When trigonal MnNiSb2 (P-3m1) is calculated with DFT (r2SCAN) (remark: not the ground state), the net magnetic moment μ is 1.04 μ_B/atom.

In experiments on Fe (Im-3m), the saturation moment per atom is 2.221 μB (extrapolated to 0 K). We ran PBEsol+SOC on A15 Fe (remark: doubtful: the result may owe much to the strain of another method's geometry) and found that its net magnetic moment μ is 2.32 μ_B/atom.

We ran WC on cubic CuCr5Se8 (F-43m) (-2.4% biaxial strain parallel to (001)) and found that its net magnetic moment μ is 1.07 μ_B/atom.

When Ga2V3O8 (R-3m) is calculated with r2SCAN+rVV10 (remark: the magnetic order is undecided), the net magnetic moment μ is 0.00 μ_B/atom.

When BaMoF6 (R-3m) is calculated with optB86b-vdW, the net magnetic moment μ is 0.25 μ_B/atom.

We ran hybrid DFT (HSE06) on CuAl2PSe2 (I-4m2) and found that its net magnetic moment μ is 0.00 μ_B/atom.

We ran r2SCAN+U on monoclinic Sr7CaCo3Fe5O24 (Cm) and found that its net magnetic moment μ is 0.73 μ_B/atom.

Experiment gives EuIrGe3 (I4mm) a saturation moment per atom of 1.4 μB (single crystal, in a saturating field, high-field magnetization). We ran r2SCANh on tetragonal EuIrGe3 (I4mm) (remark: in its own antiferromagnetic order) and found that its net magnetic moment μ is 0.00 μ_B/atom.